Computed values

We ran DFT-r2SCAN on triclinic K2Zn(H2P2O7)2·2H2O in #2 and found that its distance to the next valence band is 0.04 eV.
When tetragonal F13H4PSr2 in #91 is calculated with DFT-r2SCAN, the computed band gap is 8.55 eV.
When monoclinic CaO6Si2V in #15 is calculated with r²SCAN+U and HSE06, the highest polar longitudinal frequency is 1138 cm-1.
When conduction electrons in tetragonal Ag2MgS4Sn in #82 is calculated with HSE06 + spin-orbit coupling, the Seebeck coefficient at 600 K (doping 1e+18 per cm³) is -394 μV/K, the Seebeck coefficient at 600 K (doping 1e+19 per cm³) is -205 μV/K and the Seebeck coefficient at 600 K (doping 1e+20 per cm³) is -69 μV/K.
We ran DFT-r2SCAN on orthorhombic Ca2GaIn6 in #65 and found that its electrons per atom (filled shells, Ga 4p) is 1.4 and its band centre from the Fermi level (filled shells, Ga 4p) is -3.50 eV.
We ran DFT-r2SCAN on orthorhombic Au10Ga2Sr in #69 and found that its mean Bader basin volume (Sr) is 17.9 Å³, its mean Bader basin volume (Au) is 20.6 Å³ and its mean Bader basin volume (Ga) is 12.0 Å³.
When orthorhombic F6FeMgRb in #74 is calculated with DFT-HSE06, the computed band gap is 5.15 eV.
We ran DFT-r2SCAN on trigonal AuBr2Ca6N3 in #164 and found that its field gradient Vzz (Br) is 10.3 ×10²¹ V/m², its field gradient's asymmetry (Br) is 0.00, its quadrupole coupling size (Br) is 77.2 MHz and its highest NQR line (Br) is 38.6 MHz.
When tetragonal Au3Nb2 in #139 is calculated with DFT-r2SCAN, the nearest neighbours (Nb–Au) is 2.87 Å and the nearest neighbours (Au–Au) is 2.91 Å.
We ran DFT-PBEsol on orthorhombic GeSi7 in #25 (under uniaxial strain of +3% in the [001] direction) and found that its computed band gap is 0.25 eV.
When WSi5C6 in P3m1 is calculated with DFT (LDA), the density of states within about 0.4 eV of the Fermi level is 0.177 states/eV per atom.
When Cl on O's site in Sr2Zr3O8 in C2/m (site 4i at 0.4 0 0.55, in the growth that favours it most) is calculated with r²SCAN with HSE06 band edges (remark: further charges may be stable), the formation energy with Fermi level at valence band top (charge +1) is -3.29 eV and the formation energy with Fermi level at valence band top (charge 0) is 1.43 eV.
We ran PET-OMat-S (machine-learned potential) on cubic Co3Si in #225 and found that its volume is 10.8 Å³ per atom.
When orthorhombic Br2Cl2CuRb2 in #64 (calculated at 300 K) is calculated with r²SCAN+rVV10, the frequency below which heat is carried (50%) is 31 cm-1 and the frequency below which heat is carried (90%) is 66 cm-1.
When tetragonal HfZn4Zr5 in #99 is calculated with DFT-r2SCAN, the formation energy is -0.25 eV per atom.
We ran DFT-r2SCAN on hexagonal Al9BaCo2 in #191 and found that its states at the Fermi level per eV per atom of its element (Ba 5d) is 0.16, its states at the Fermi level per eV per atom of its element (Co 3d) is 0.18 and its states at the Fermi level per eV per atom of its element (Al 3p) is 0.094.
When SrIrSb2 in Immm is calculated with r²SCAN+rVV10, the states at the Fermi level is 0.35 per eV per atom.
When Ba2CaGa2As4 in C2/m (at 600 K) is calculated with r²SCAN+rVV10, the lattice thermal conductivity within one 100 nm grain (a) is 0.67 W/(m K), the lattice thermal conductivity within one 100 nm grain (b) is 1.3 W/(m K) and the lattice thermal conductivity within one 100 nm grain (c) is 0.60 W/(m K).
We ran DFT-r2SCAN on tetragonal Cu4La5Zn in #123 and found that its plasma frequency is 4.63 eV, its rms Fermi velocity is 5.05 ×10⁵ m/s, its resistivity times mean free path is 12.9 ×10⁻¹⁶ Ω m², its lowest plasma frequency is 4.09 eV, its highest plasma frequency is 4.88 eV and its resistivity times mean free path along best axis is 11.5 ×10⁻¹⁶ Ω m².
When 77SnO2·23ZrO2 glass is calculated with r²SCAN+rVV10 (remark: a learned potential made the glass; this method failed its lab check; its conductivities tend to be low), the Allen-Feldman thermal conductivity at 300 K is 0.866 W/(m K) and the thermal diffusivity at 300 K is 0.355 mm²/s.
We ran DFT-r2SCAN on orthorhombic CoZr2 in #62 and found that its interband ε2 (0.5 eV) is 55, its interband ε2 (0.75 eV) is 39, its interband ε2 (1 eV) is 27, its interband ε2 (1.25 eV) is 30, its interband ε2 (1.5 eV) is 29 and its interband ε2 (2 eV) is 23.
Measurements on RhTe2 (Pa-3) find a volume of 22.27 Å³/atom (diffraction). When CdI2-type rhodium ditelluride is calculated with r²SCAN+rVV10, the volume is 24.1 Å³ per atom.
When orthorhombic CuInSe4Y2 in #63 is calculated with r²SCAN+rVV10, the energy above hull is 56 meV/atom, the cohesive energy is 4.76 eV/atom and the density is 5.58 g/cm³.
When orthorhombic CoGeSi in #62 (under uniaxial strain of -2% in the [010] direction) is calculated with DFT-PBEsol, the volume is 13.8 Å³ per atom.
When triclinic Bi3O7Ta in #2 is calculated with DFT-r2SCAN, the mean Bader charge (Bi) is 1.96 e, the mean Bader charge (Ta) is 3.04 e and the mean Bader charge (O) is -1.28 e.
When HfZrTiNi3PdAs4 in Pm is calculated with DFT-r2SCAN (remark: metallic, and in good metals electrons carry most of the heat), the bulk over shear modulus is 2.17, the longitudinal sound speed is 5.24 km/s, the transverse sound speed is 2.80 km/s, the mean sound speed is 3.13 km/s, the Debye temperature is 369 K and the minimum lattice thermal conductivity is 0.95 W/(m K).
We ran DFT-r2SCAN on triclinic Au5GaIn4 in #1 and found that its states at Fermi level with spin-orbit coupling is 0.33 per eV per atom.
When the Li(Hg) defect in tetragonal AgAlHg2Te4 in #121 (at the chemical potential limit most favorable to the defect) is calculated with r²SCAN+rVV10 with HSE06 band edges, the formation energy with Fermi level in mid gap is 0.21 eV.
We ran r²SCAN+D3(BJ) on monoclinic ClFH4Rb6 in #12 and found that its mean electron effective mass is 0.53 electron masses.
We ran DFT-r2SCAN on the Sn(Ti) defect in Ti33.33O66.67 glass (average over sites) (remark: the same calculation in HSE06 failed its lab check; a learned potential made the glass) and found that its transition level above valence band (+1/0) is 0.32 eV, its transition level above valence band (0/-1) is 2.92 eV and its transition level above valence band (-1/-2) is 3.12 eV.
We ran DFT-PBEsol on rhombohedral BaSrTe2 in #166 and found that its volume is 38.9 Å³ per atom.
We ran r²SCAN + spin-orbit coupling on orthorhombic AsCsKP2 in #69 and found that its valence spin splitting is 0.00 meV, its valence spin splitting coefficient α is 0.00 eV Å, its conduction spin splitting is 0.00 meV and its conduction spin splitting coefficient α is 0.00 eV Å.